Computed values

[PET-OMAD-S (machine-learned potential)] LuRu (Pm-3m): orientation-averaged linear thermal expansion coefficient αL(300 K) = 9.925 ×10⁻⁶ K⁻¹, heat-capacity-weighted average of the mode Grüneisen parameters at 300 K = 1.728, molar heat capacity at constant pressure and 300 K = 49.18 J/(mol K), third-law entropy at 298.15 K = 79.74 J/(mol K)
[r²SCAN, quasi-harmonic to first order, at constant pressure, with the electrons' part, if any] BaCu2S2 (P-3m1): Cp(300 K) from r2SCAN = 125.5 J/(mol K)
[PET-OMAD-S (machine-learned potential)] Zr2TiB6 (R-3m): orientation-averaged linear thermal expansion coefficient αL(300 K) = 6.136 ×10⁻⁶ K⁻¹, heat-capacity-weighted average of the mode Grüneisen parameters at 300 K = 1.504, molar heat capacity at constant pressure and 300 K = 144.90 J/(mol K), third-law entropy at 298.15 K = 104.13 J/(mol K)
[r²SCAN+rVV10, harmonic, at constant volume] elpasolite Cs2LiYCl6: constant-volume heat capacity at 298 K (r2SCAN, harmonic approximation) = 238 J/(mol K)
[PET-OMAD-S (machine-learned potential)] L10 PtZn, pressure: 7.5 GPa: wavenumber of the lowest-lying optical phonon at the Brillouin zone centre (negative if imaginary) = 173.9 cm^-1, orientation-averaged linear thermal expansion coefficient αL(300 K) = 10.45 ×10⁻⁶ K⁻¹, heat-capacity-weighted average of the mode Grüneisen parameters at 300 K = 2.402, molar heat capacity at constant pressure and 300 K = 48.60 J/(mol K), third-law entropy at 298.15 K = 71.46 J/(mol K)
[PET-MAD, by thermodynamic integration] C15 LuIr2: m.p. (universal ML force field) = 2653 K, heat of fusion by a universal potential = 121.8 kJ/mol, ΔV/V on melting (uMLIP) = 7.9 %
[PBEsol with the coupling to phonons] ScS (P63/mmc): Sommerfeld coefficient = 3.91 mJ/(mol K²) [measured: ScS (Fm-3m): Sommerfeld coefficient = 5.16 mJ/(mol K²) (below 9 K, from the specific heat, on a polycrystal)]
[DFT-PBE] cubic NbC: orientation-averaged linear thermal expansion coefficient αL(300 K) = 6.321 ×10⁻⁶ K⁻¹, heat-capacity-weighted average of the mode Grüneisen parameters at 300 K = 2.052, molar heat capacity at constant pressure and 300 K = 38.28 J/(mol K), third-law entropy at 298.15 K = 36.78 J/(mol K) [measured: linear thermal expansion coefficient = 6.7 10⁻⁶/K (fcc), heat capacity = 36.8 J/(mol K) (B1), standard entropy = 35.4 J/(mol K) (298 K)]
[r²SCAN, harmonic, at constant volume] layered LiRhO2, element: Li: constant-volume heat capacity at 298 K (r2SCAN, harmonic approximation) = 76.8 J/(mol K)
[a learned potential, harmonic, on a structure that the potential relaxed and DFT didn't] Y3Cu3Sb4 (I-43d), element: Sb: MLIP ratio of the top to the bottom of the first phonon gap (1 if gapless) = 1, zero-point vibrational energy (ZPVE) from a machine-learning interatomic potential = 26.1 meV/atom, harmonic lattice entropy at 298 K from ML force field phonons = 367 J/(mol K), Sb phonon band center (MLIP) = 129 cm^-1, rms displacement of Sb along one axis at 298 K from a machine-learned potential = 0.074 Å
[self-consistent phonons (a learned potential corrected by PBEsol, on DFT's structure as the potential relaxed it when warm)] LiLaPo2 (R-3m), temperature: 300: vibrational entropy at 300 K (SCPH, PBEsol-corrected ML potential) = 189.2 J/(mol K), SCPH phonon stabilisation temperature with an interatomic potential corrected to PBEsol = 0.0 K
[PBEsol, quasi-harmonic to first order, at constant pressure, with the electrons' part, if any] ScB2C2 (Pbam): molar heat capacity Cp at 300 K using the PBEsol functional = 67.5 J/(mol K)
[PBEsol, harmonic] Ba2P2S6 (P21/c): top-to-bottom frequency ratio of the lowest-lying gap in the PBEsol phonon spectrum (1 when there is no gap) = 1.08, E_ZPE from PBEsol phonons = 43.4 meV/atom, phonon entropy at 298 K calculated with the PBEsol functional = 311 J/(mol K), PBEsol harmonic phonon heat capacity CV at 298 K = 217 J/(mol K)
[a learned potential, quasi-harmonic to first order, at constant pressure, on a structure that the potential relaxed and DFT didn't] Zr3B4C (R-3m): constant-pressure heat capacity at 300 K from a machine-learning potential = 135.2 J/(mol K)
[r²SCAN+rVV10, harmonic, at constant volume] CsCdScSe3 (Cmcm): constant-volume heat capacity at 298 K (r2SCAN, harmonic approximation) = 144.6 J/(mol K)
[PET-OMAD-S (machine-learned potential)] chalcopyrite LiGaTe2, pressure: 1 GPa: wavenumber of the lowest-lying optical phonon at the Brillouin zone centre (negative if imaginary) = 43.07 cm^-1, orientation-averaged linear thermal expansion coefficient αL(300 K) = 13.15 ×10⁻⁶ K⁻¹, heat-capacity-weighted average of the mode Grüneisen parameters at 300 K = 0.971, molar heat capacity at constant pressure and 300 K = 93.20 J/(mol K), third-law entropy at 298.15 K = 151.04 J/(mol K) [measured: LiGaTe2 (chalcopyrite, I-42d) at ambient pressure: linear thermal expansion coefficient = 9.8 10⁻⁶/K (303 to 563 K, variable-temperature powder XRD)]
[r²SCAN, harmonic, at constant volume] MgBe2N2 (P-3m1): constant-volume heat capacity at 298 K (r2SCAN, harmonic approximation) = 71.0 J/(mol K)
[a learned potential, quasi-harmonic to first order, at constant pressure, on a structure that the potential relaxed and DFT didn't] Lu2TiNbC4 (P2/m): constant-pressure heat capacity at 300 K from a machine-learning potential = 156.0 J/(mol K)
[PET-MAD, harmonic (on a structure that the potential relaxed and DFT didn't)] PdCuBe2 (Fm-3m), element: Pd: MLIP ratio of the top to the bottom of the first phonon gap (1 if gapless) = 1.91, zero-point vibrational energy (ZPVE) from a machine-learning interatomic potential = 51.1 meV/atom, harmonic lattice entropy at 298 K from ML force field phonons = 97.6 J/(mol K), harmonic heat capacity at 298 K by a learned potential = 84.0 J/(mol K), Pd phonon band center (MLIP) = 131 cm^-1, rms displacement of Pd along one axis at 298 K from a machine-learned potential = 0.081 Å
[PBEsol, quasi-harmonic to first order, at constant pressure, with the electrons' part, if any] Zr3P (Pnma): molar heat capacity Cp at 300 K using the PBEsol functional = 95.2 J/(mol K)
[PBEsol, harmonic] LaAcBr6 (P-6): top-to-bottom frequency ratio of the lowest-lying gap in the PBEsol phonon spectrum (1 when there is no gap) = 1, E_ZPE from PBEsol phonons = 19.0 meV/atom, phonon entropy at 298 K calculated with the PBEsol functional = 356.8 J/(mol K)
[PET-OMAD-S (machine-learned potential)] α-Hf: wavenumber of the lowest-lying optical phonon at the Brillouin zone centre (negative if imaginary) = 76.23 cm^-1, orientation-averaged linear thermal expansion coefficient αL(300 K) = 7.683 ×10⁻⁶ K⁻¹, heat-capacity-weighted average of the mode Grüneisen parameters at 300 K = 1.167, molar heat capacity at constant pressure and 300 K = 24.69 J/(mol K), third-law entropy at 298.15 K = 45.84 J/(mol K) [measured: linear thermal expansion coefficient = 5.9 10⁻⁶/K (hcp, 273 to 1273 K), Grüneisen parameter = 1, heat capacity = 26.2 J/(mol K) (hcp, 298 K), standard entropy = 43.6 J/(mol K) (α hexagonal)]
[PET-OMAD-S (machine-learned potential)] C15 ScNi2: wavenumber of the lowest-lying optical phonon at the Brillouin zone centre (negative if imaginary) = 110.3 cm^-1, orientation-averaged linear thermal expansion coefficient αL(300 K) = 12.39 ×10⁻⁶ K⁻¹, heat-capacity-weighted average of the mode Grüneisen parameters at 300 K = 1.857, molar heat capacity at constant pressure and 300 K = 70.80 J/(mol K), third-law entropy at 298.15 K = 88.95 J/(mol K)
[PET-OMAD-S (machine-learned potential)] InGaN2 (P-4m2): wavenumber of the lowest-lying optical phonon at the Brillouin zone centre (negative if imaginary) = 140.2 cm^-1, orientation-averaged linear thermal expansion coefficient αL(300 K) = 4.469 ×10⁻⁶ K⁻¹, heat-capacity-weighted average of the mode Grüneisen parameters at 300 K = 0.866, molar heat capacity at constant pressure and 300 K = 75.84 J/(mol K), third-law entropy at 298.15 K = 80.52 J/(mol K)
[PBEsol, harmonic, at constant volume] AgHg2AuO4 (P-1): PBEsol harmonic phonon heat capacity CV at 298 K = 168.0 J/(mol K)
[DFT-PBEsol] NaYO2 (R-3m): wavenumber of the lowest-lying optical phonon at the Brillouin zone centre (negative if imaginary) = 132.7 cm^-1, orientation-averaged linear thermal expansion coefficient αL(300 K) = 14.58 ×10⁻⁶ K⁻¹, in-plane (⊥ c) coefficient of linear thermal expansion at 300 K = 10.15 ×10⁻⁶ K⁻¹, αc at 300 K = 23.43 ×10⁻⁶ K⁻¹, heat-capacity-weighted average of the mode Grüneisen parameters at 300 K = 1.418, molar heat capacity at constant pressure and 300 K = 86.16 J/(mol K)
[PBEsol, harmonic] NaBiO2 (C2/c), element: Na: top-to-bottom frequency ratio of the lowest-lying gap in the PBEsol phonon spectrum (1 when there is no gap) = 1.15, E_ZPE from PBEsol phonons = 42.7 meV/atom, phonon entropy at 298 K calculated with the PBEsol functional = 118.4 J/(mol K), PBEsol harmonic phonon heat capacity CV at 298 K = 88.0 J/(mol K), normalized first moment of the Na partial phonon DOS (PBEsol) = 171 cm^-1
[PET-OMAD-S (machine-learned potential)] B2 RhAl (Pm-3m), pressure: 3 GPa: orientation-averaged linear thermal expansion coefficient αL(300 K) = 9.028 ×10⁻⁶ K⁻¹, heat-capacity-weighted average of the mode Grüneisen parameters at 300 K = 1.934, molar heat capacity at constant pressure and 300 K = 45.06 J/(mol K), third-law entropy at 298.15 K = 49.70 J/(mol K)
[PET-OMat, quasi-harmonic to first order, at constant pressure (on a structure that the potential relaxed and DFT didn't)] HfTi2N (Cmmm): constant-pressure heat capacity at 300 K from a machine-learning potential = 84.4 J/(mol K)
[a learned potential, harmonic, on a structure that the potential relaxed and DFT didn't] Ag2InGaSe4 (I-4), element: Ag: MLIP ratio of the top to the bottom of the first phonon gap (1 if gapless) = 1.05, zero-point vibrational energy (ZPVE) from a machine-learning interatomic potential = 25.4 meV/atom, harmonic lattice entropy at 298 K from ML force field phonons = 332.8 J/(mol K), Ag phonon band center (MLIP) = 77 cm^-1, rms displacement of Ag along one axis at 298 K from a machine-learned potential = 0.185 Å
[DFT (LDA)] rock-salt RbI: orientation-averaged linear thermal expansion coefficient αL(300 K) = 31.84 ×10⁻⁶ K⁻¹, heat-capacity-weighted average of the mode Grüneisen parameters at 300 K = 1.542, molar heat capacity at constant pressure and 300 K = 51.64 J/(mol K), third-law entropy at 298.15 K = 112.86 J/(mol K) [measured: linear thermal expansion coefficient = 42 10⁻⁶/K (300 K), Grüneisen parameter = 1.51 (NaCl structure, 298 K, thermodynamic), heat capacity = 53 J/(mol K), standard entropy = 118 J/(mol K) (cubic, 298 K)]
[PET-OMAD-S (machine-learned potential)] chalcopyrite CuGaS2: wavenumber of the lowest-lying optical phonon at the Brillouin zone centre (negative if imaginary) = 78.09 cm^-1, orientation-averaged linear thermal expansion coefficient αL(300 K) = 7.683 ×10⁻⁶ K⁻¹, heat-capacity-weighted average of the mode Grüneisen parameters at 300 K = 0.939, molar heat capacity at constant pressure and 300 K = 90.40 J/(mol K), third-law entropy at 298.15 K = 119.84 J/(mol K) [measured: linear thermal expansion coefficient = 7.7 10⁻⁶/K, heat capacity = 89.2 J/(mol K) (single crystal)]